MnP2HO7 (P21/c, Z = 4, diffraction) by measurement -> unit cell volume 485.9 Å³, or 11.04 Å³ per atom
Rb2MnSO4F3 (P21/c, Z = 4, diffraction) by measurement -> unit cell volume 707.2 Å³, or 16.07 Å³ per atom
TlBa2CuO5 (Tl-1201, P4/mmm, 9 atoms per cell, nominal formula, not superconducting above 4.2 K) by measurement -> unit cell volume 145.1 Å³, or 16.12 Å³ per atom
Sm2CoGa8 (Ho2CoGa8 type, P4/mmm, 11 atoms per cell) by measurement -> unit cell volume 202.5 Å³, or 18.41 Å³ per atom
Ca2MgSi2O7 (P-421m, 24 atoms per cell, diffraction) by measurement -> unit cell volume 299.4 Å³, or 12.47 Å³ per atom
MnCr2S4 (Fd-3m, Z = 8, diffraction) by measurement -> unit cell volume 1033 Å³, or 18.45 Å³ per atom
C9H7NO2 (P21, Z = 2, 294 K, diffraction) by measurement -> unit cell volume 397.4 Å³, or 10.46 Å³ per atom
NbFe2 (hexagonal, P63/mmc, 12 atoms per cell) by measurement -> unit cell volume 159.5 Å³, or 13.29 Å³ per atom